Computed values

Compound; Symmetry; System; Method; Atomic volume [Å³ per atom]; experiment
SnAsSe4; C2/m, No. 12; -; r²SCAN+rVV10; 24.7; -
Li3CeY2Se6; C2/m; -; r²SCAN; 24.0; -
D03 Fe3Ge; -; no spin; AM05; 10.7; Fe3Ge (P63/mmc): volume 12.21 Å³/atom (diffraction)
Ba2BiSb2; Immm, No. 71; -; r²SCAN+rVV10; 36.6; volume 36.55 Å³/atom (293 K, diffraction)
ScZn3P3; P6_3/mmc, No. 194; -; r²SCAN; 18.3; -
VFeSi2; Immm, No. 71; -; r²SCAN; 12.1; -
Sr2CaGa2P4; P1, No. 1; +1.5% uniaxial strain along [100]; PBEsol; 23.6; -
Mo3Mn; Cmmm, No. 65; -; r²SCAN; 15.1; -
Ca2ScZrO6; P2_1/c, No. 14; -; r²SCAN; 12.8; -
NaAg2AlF6; Fm-3m, No. 225; at 1.5 GPa; r²SCAN; 12.0; -
Sr5Ca3N4Se; Cm, No. 8; -; PET-OMat-S (machine-learned potential); 25.8; -
Fe2Co3Ga; P-3m1; -; r²SCAN; 11.4; -